- RbIn2SnBr5 (Cmc21): r2SCAN+rVV10 calculated least direct gap with spin-orbit coupling 2.15 eV
- Cu$_2$O (cuprous oxide) (Pn$\bar{3}$m, cubic), nitrogen incorporated on the oxygen sublattice (NO), growth conditions giving the lowest defect formation energy: r2SCAN with HSE06 band edges formation energy with Fermi level at valence band top (charge 0) 2.96 eV, formation energy with Fermi level at valence band top (charge -1) 3.21 eV
- Cr$_3$O$_8$ (P$\bar{1}$, triclinic): r2SCAN+U+rVV10 calculated layer band gap 0.78 eV, calculated layer least direct gap 0.82 eV
- CsSeCN (cesium selenocyanate) (Pnma, orthorhombic): r2SCAN+rVV10 (remark: without LO-TO splitting) top optical phonon 2092 cm-1; vs measured: highest zone-centre phonon 2057 cm⁻¹ (powder, Raman)
- ZnTi (P4/nmm, tetragonal): PET-OMAD-S (machine-learned potential) energy of formation -0.18 eV/atom
- Tl3PuCl6 (P21/c): r2SCAN+rVV10 energy above hull 50 meV/atom, cohesive energy 3.58 eV/atom, density 5.68 g/cm³, formation energy with spin-orbit coupling -1.650 eV/atom
- AlSn2Se5F (C2/m): r2SCAN+rVV10 density 5.07 g/cm³, energy above competing phases 60 meV/atom, cohesive energy 3.78 eV/atom
- YCo$_2$NiGa$_4$ (R$\bar{3}$m, rhombohedral), under uniaxial strain of -1.5% in the [0001] direction, other dimensions fixed: r2SCAN density of states within about 0.2 eV of the Fermi level 0.522 states/eV per atom, energy relative to the unstrained cell 1.872 meV/atom, uniaxial stress, positive in tension -2.732 GPa
- CrFe2I6 (C2/m): r2SCAN+rVV10 density of states within about 0.2 eV of the Fermi level 0.365 states/eV per atom, spin polarisation near the Fermi level 50.15 %, largest spin moment on one atom 3.729 μB
- A-type lanthanum oxide, zirconium-aluminum pair (ZrLa–AlLa): PBE0 binding energy (positive if they attract) (Al_La(0) + Zr_La(+1) → Al_La–Zr_La(+1)) 0.32 eV, binding energy (positive if they attract) (Al_La(0) + Zr_La(-1) → Al_La–Zr_La(-1)) 0.56 eV
- Ra$_2$ScAmO$_6$ (Fm$\bar{3}$m, cubic): r2SCAN energy above hull 0.0 meV/atom, cohesive energy 5.77 eV/atom, density 8.92 g/cm³, formation energy with spin-orbit coupling -3.199 eV/atom
- BeHgZn3S5 (R3m): PET-OMat-S+D3(BJ) (machine-learned potential) elastic constant C44 25.97 GPa, Poisson's ratio (Hill average) 0.322, longitudinal speed of sound in a polycrystal 4.851 km/s, transverse speed of sound in a polycrystal 2.486 km/s, elastic Debye temperature 308.1 K
- NiPt$_3$Ag$_2$ (P$\bar{3}$m1, trigonal): r2SCAN states at the Fermi level 0.56 per eV per atom
- Na$_2$Sr$_3$(O$_2$)$_4$ (C2/c, monoclinic): derived from HSE06, and from the study of self-trapping (r2SCAN, with the carrier's self-interaction removed), with any spin-orbit correction calculated band gap, with any spin-orbit shift, less the depth of the self-trapped hole's level 1.79 eV
- Tl$_3$RhF$_6$ (Fm$\bar{3}$m, cubic): r2SCAN+rVV10 net moment 0.00 μB/atom
- A15 V$_3$Ir (Pm$\bar{3}$n, cubic), (110) facet: r2SCAN work function 4.13 eV